Computed values

L10 PtCo (space group P4/mmm)
functional: EAM (force field)
volume per atom: 12.9 A^3/atom
expt.: volume 13.34 Å³/atom (diffraction)

Cu2HfLa (space group P4/mmm)
functional: DFT-PBEsol
volume per atom: 19.4 A^3/atom

Ba3ZnMo2O9 (space group C2)
functional: r2SCAN+U
volume per atom: 13.5 A^3/atom

KVMo2Se6 (space group P-62m)
functional: DFT-r2SCAN
volume per atom: 25.3 A^3/atom